{"formula": "La3Mo4O16F", "sg": "P-1, no. 2", "xc": "r2SCAN meta-GGA", "remark": "without LO-TO splitting", "highest phonon wavenumber at q = 0 (without LO–TO splitting) [1/cm]": 977}
{"formula": "Ge3As2Te6", "sg": "R3m, no. 160", "xc": "HSE06 with spin–orbit coupling", "ratio of a-axis electrical conductivity to relaxation time at 300 K without doping [×10¹⁸ per Ω m s]": 24, "ratio of a-axis electrical conductivity to relaxation time at 600 K without doping [×10¹⁸ per Ω m s]": 30, "ratio of a-axis electrical conductivity to relaxation time at 900 K without doping [×10¹⁸ per Ω m s]": 36}
{"formula": "Ce2CrIrP2O2", "sg": "P-4m2, no. 115", "xc": "r2SCAN meta-GGA", "computed electronic band gap [eV]": 0.00}
{"formula": "zinc metastannate", "sg": "Amm2, no. 38", "xc": "MACE-MPA-0+D3(BJ) (machine-learned potential)", "wavenumber of the lowest-lying optical phonon at the Brillouin zone centre (negative if imaginary) [1/cm]": -43.58}
{"formula": "cesium lithium uranium chloride (Cs3Li2UCl9)", "sg": "P-3m1, no. 164", "xc": "r2SCAN+U", "basal-plane hole effective mass [m₀]": 16}
{"formula": "phosphorus pentabromide", "sg": "Pbcm, no. 57", "xc": "DFT (PBEsol)", "a-axis length [Å]": 5.874, "b-axis lattice constant [Å]": 17.62, "length of lattice vector c [Å]": 8.407, "theoretical density [g/cm^3]": 3.285, "mean distance to the closest neighbouring atom [Å]": 2.324, "minimum interatomic distance [Å]": 2.188, "measured": "a = 5.62, b = 16.91, c = 8.29 Å (diffraction, on the paper's own axes), density 3.57 g/cm³"}
{"formula": "α-vanadia", "xc": "r2SCAN+rVV10", "ΔE_f [eV per atom]": -2.49, "measured": "formation enthalpy -1551 kJ/mol (orthorhombic, 298 K)"}
{"formula": "VRh", "sg": "Pm-3m", "xc": "HSE06 hybrid DFT", "remark": "doubtful: the cell is unstable against strain in DFT", "longitudinal sound velocity v_l (polycrystalline) [km s⁻¹]": 5.751, "aggregate shear-wave velocity V_S [km s⁻¹]": 3.082, "elastic-constant Debye temperature T_D [K]": 423.8}
{"formula": "barium tin vanadium oxide (BaSnV2O8)", "sg": "C2/m, no. 12", "case": "conduction electrons", "xc": "r2SCAN with spin–orbit coupling", "Seebeck coefficient α for a doping density of 1e+18/cm³ at 300 K [μV K⁻¹]": -721, "Seebeck coefficient α for a doping density of 1e+19/cm³ at 300 K [μV K⁻¹]": -523, "Seebeck coefficient α for a doping density of 1e+20/cm³ at 300 K [μV K⁻¹]": -325, "Seebeck coefficient α for a doping density of 1e+21/cm³ at 300 K [μV K⁻¹]": -131}
{"formula": "Sr2Bi2O5", "sg": "P21/c", "xc": "r2SCAN meta-GGA", "splitting of the top two valence bands [eV]": 0.01}
{"formula": "PtCoGeSi", "sg": "P4mm, no. 99", "xc": "HSE06 hybrid DFT", "computed electronic band gap [eV]": 0.00}
{"formula": "V-Al-Sn compound V6Al2Sn", "sg": "C2/m, no. 12", "xc": "r2SCAN meta-GGA", "shear modulus G [GPa]": 68.6, "E-modulus [GPa]": 171, "Poisson coefficient": 0.25, "theoretical density [g/cm^3]": 5.92, "bulk modulus B [GPa]": 109, "Ranganathan–Ostoja-Starzewski anisotropy index": 0.88}
{"formula": "Ta-Mn-Mo compound Ta8MnMo", "sg": "P-1, no. 2", "xc": "PET-OMat-S (machine-learned potential)", "average volume per atom [Å³/atom]": 17.3}
{"formula": "Ru-Ir compound RuIr2", "sg": "I4/mmm, no. 139", "case": "Mössbauer hyperfine parameters of 99Ru", "xc": "r2SCAN meta-GGA", "isomer shift (IS) at the Ru site relative to Ru metal [mm/s]": -0.10, "quadrupole coupling eQV_zz at the Ru site [mm/s]": -0.09, "principal component of the electric field gradient at the ruthenium site [×10²¹ V/m²]": -1.20, "electric field gradient asymmetry η at the ruthenium nucleus": 0.00}
{"formula": "Ba-Sr-Pt-Sn compound BaSrPt2Sn4", "sg": "Amm2, no. 38", "xc": "r2SCAN meta-GGA", "bulk modulus B [GPa]": 59}
{"formula": "ordered Cd0.25Zn0.75S", "sg": "R3m, no. 160", "case": "at 6 GPa", "xc": "r2SCAN meta-GGA", "wavenumber of the lowest-lying optical phonon at the Brillouin zone centre (negative if imaginary) [1/cm]": 32.77, "average ε_∞": 5.484, "n_avg (long-wavelength limit, mean over directions)": 2.342, "refractive index difference n_e − n_o": 0.051}